Computed values

LiBaSb(101̄2) slab [#194]
functional: r2SCAN
surface ionization energy: 3.45 eV

MnPd4Pt2 [P1]
functional: r2SCAN
electrons per atom (filled shells, Mn 3d): 5.4
band centre from the Fermi level (filled shells, Mn 3d): -2.86 eV
electrons per atom (filled shells, Pd 4d): 9.3
band centre from the Fermi level (filled shells, Pd 4d): -2.62 eV
electrons per atom (filled shells, Pt 5d): 9.0
band centre from the Fermi level (filled shells, Pt 5d): -3.09 eV

NiAg₃ [#139]
functional: HSE06
density of states within about 0.2 eV of the Fermi level: 0.305 states/eV per atom
mean Fermi velocity: 9.406 10⁵ m/s

Ag₇InF₁₂ [#148]
functional: r2SCAN
mean Bader charge (Ag): 0.92 e
mean Bader charge (In): 2.17 e
mean Bader charge (F): -0.72 e

Y₂Mn₅Co₁₂ [#166]
functional: r2SCAN
mean Bader charge (Y): 1.71 e
mean Bader charge (Mn): 0.26 e
mean Bader charge (Co): -0.39 e

PdSn3 [Cmce], (001) surface, ending in 2 Pd over 3 Sn and, on the other side, ending in 3 Sn over 3 Sn
functional: r2SCAN
mean surface energy: 0.73 J/m²
mean tensile surface stress averaged over directions: 0.6 N/m

Al–Ca–Si–O glass (21.8 at.% Al, 14.6 at.% Ca, 5.4 at.% Si and 58.2 at.% O)
functional: r2SCAN+rVV10
remark: a learned potential made the glass
density: 2.890 g/cm³
Young's modulus: 96.639 GPa
mean coordination of the cations: 4.839
mean bond length: 2.033 Å
formation energy: -3.253 eV/atom

CaPdAu [#74]
functional: r2SCAN
elastic constant (C11): 158 GPa
elastic constant (C12): 60.3 GPa
elastic constant (C13): 89.3 GPa
elastic constant (C22): 156 GPa
elastic constant (C23): 77.6 GPa
elastic constant (C33): 138 GPa

Li3As11 [Cm]
functional: r2SCAN
energy above hull: 0.0 meV/atom
cohesive energy: 2.86 eV/atom
density: 4.03 g/cm³

Sr₂NiIrO₆ [#1]
functional: HSE06
sizes of the largest moments within atomic spheres (Ni): 1.71 μB
sizes of the largest moments within atomic spheres (Ir): 1.22 μB
sizes of the largest moments within atomic spheres (O): 0.20 μB

CaZrRh [#129]
functional: r2SCAN
volume: 24.8 Å³ per atom

MgZnGeO₄ [#74]
functional: r2SCAN+D3(BJ)-ATM
volume: 10.1 Å³ per atom

YMg₂Au₄Ga [#166]
functional: r2SCAN
resistivity times mean free path along worst axis: 13.8 ×10⁻¹⁶ Ω m²

LiBaTlSb₂ [#119]
functional: PBEsol
lowest optical phonon at the zone centre (negative if imaginary): 49.87 cm⁻¹

NiCu₅In₂ [#123]
functional: r2SCAN
electrons per atom (filled shells, In 5p): 2.8
band centre from the Fermi level (filled shells, In 5p): -3.86 eV

HfZr₄Zn [#123]
functional: r2SCAN
resistivity at 300 K: 77.0 μΩ cm

Sr₆N₃HI₂ [#164]
functional: r2SCAN+rVV10
volume: 24.2 Å³ per atom

Ti₃Fe₆InGa₂ [#71]
functional: PBEsol
density: 8.169 g/cm³
mean distance to the nearest neighbour: 2.472 Å
lattice constant a: 4.123 Å
lattice constant b: 5.841 Å
lattice constant c: 12.37 Å
mean distance from In to its 8 nearest neighbours: 2.588 Å

monoclinic ZrO2 [P21/c], N on O's site next to interstitial H
functional: PBE0
remark: N_O–H_i(+6) may not be converged; N_O–H_i(+5) may not be converged
transition level above valence band (+6/+5): 1.15 eV

Y₂Mg₃Al₂ [#65]
functional: r2SCAN
electrons per atom (filled shells, Y 4d): 2.5
band centre from the Fermi level (filled shells, Y 4d): -1.58 eV
electrons per atom (filled shells, Al 3p): 2.4
band centre from the Fermi level (filled shells, Al 3p): -2.40 eV

TaCo₂Ni [#123], in the TaRh₂Ni lattice
functional: r2SCAN
lowest optical phonon at the zone centre (negative if imaginary): 117.8 cm⁻¹

SnWMoS₆ [#8], ε_[010] = +2%, uniaxial
functional: rVV10
lowest optical phonon at the zone centre (negative if imaginary): 37.99 cm⁻¹

bcc V
functional: r2SCAN
resistivity at 300 K of a square wire 8 nm wide in r2SCAN, with any correction for spin-orbit coupling: 32.3 μΩ cm
Drude lifetime of the electrons at 300 K: 2.62 fs
phonon-limited resistivity at 77 K by Ziman's formula in r2SCAN, with any correction for spin-orbit coupling: 4.03 μΩ cm
plasma energy in r2SCAN: 8.22 eV
rise of the phonon-limited resistivity with temperature at 300 K in r2SCAN, with any correction for spin-orbit coupling: 0.366 % per K
ratio of the highest to the lowest resistivity by direction in r2SCAN, with any correction for spin-orbit coupling: 1.00
experiment: plasma energy = 4.9 eV (295 K, Drude fit)

Mn₂IrGe [#123]
functional: r2SCAN
shear modulus: 78 GPa
Young's modulus: 202 GPa

Ba₉Ca₃Mo₄N₁₆ [#4]
functional: r2SCAN
volume: 19.8 Å³ per atom

film of fcc Th(111) on cubic LaP(100)
functional: r2SCAN+rVV10
shortest distance across: 3.01 Å

TaTi₂Se₆ [#12], under biaxial strain of -2.4% in the (001) plane
functional: rVV10
density of states within about 0.2 eV of the Fermi level: 0.466 states/eV per atom
energy relative to the unstrained cell: 5.482 meV/atom
mean in-plane stress, positive in tension: -1.518 GPa

Ba₄GaNb₃O₁₂ [#229]
functional: r2SCAN
interband ε2 (0.5 eV): 0.27
interband ε2 (0.75 eV): 3.4
interband ε2 (1 eV): 11
interband ε2 (1.25 eV): 3.3
interband ε2 (1.5 eV): 1.2
interband ε2 (2 eV): 0.09

CsIn(HPO₄)₂ [#2]
functional: r2SCAN
elastic constant (C44): 30.1 GPa
elastic constant (C55): 22.2 GPa
elastic constant (C66): 26.8 GPa
elastic constant (C14): 2.6 GPa
elastic constant (C15): 1.6 GPa
elastic constant (C16): 3.3 GPa

LaH₂/ZnO(0001) metal-semiconductor junction
functional: r2SCAN
interface energy: -4.41 J/m²

MgCd₄S₃Te₂ [#119]
functional: PET-OMat-S+D3(BJ) (machine-learned potential)
volume: 28.4 Å³ per atom

LiGaO₂ [#36], spin polarisation off
functional: r2SCAN+U
formation energy: -2.22 eV per atom